cubic Li2Te(110) covered by cubic NaF(100), coincidence cell 3 by r²SCAN+rVV10 -> ideal work of separation (W_sep) 0.278 J/m2, shortest interfacial contact distance 1.91 Å, dipole-induced potential shift at the interface -1.79 eV
fluorite-type PtAl2 (Fm-3m) by HISS -> density of states within about 0.4 eV of the Fermi energy 0.336 states/eV per atom
Ag7 Ir1 (Fm-3m), at a pressure of 9 GPa by HSE -> calculated band gap Eg 0.00 eV
RbFePaO4 (Imma) by r²SCAN+U -> ΔHf -2.64 eV per atom
magnesium thioaluminate (P-42m) by HSE -> calculated band gap Eg 4.03 eV; vs observed: MgAl2S4 (Pnma): band gap 4.14 eV (single crystal, 300 K, optical energy gap)
Ca1 Cu4 Ni2 (I4/mmm) by r²SCAN -> atomic volume 13.3 A^3/atom
C2 F1 K1 O4 Sn1 (P21/c), (100) facet, outermost layer Sn, subsurface O, from the bulk band edges by r²SCAN+rVV10 -> surface ionisation energy 5.81 eV
Br6 Cu1 In1 Rb1 (P1) by r²SCAN+rVV10 shifted to the HSE06 gap -> principal index of refraction at λ = 589 nm with vibration direction 8° from c 2.04, refractive index at 589 nm for light polarized at 36° to b 2.27, index of refraction at 589 nm along a principal axis tilted 13° from a 2.63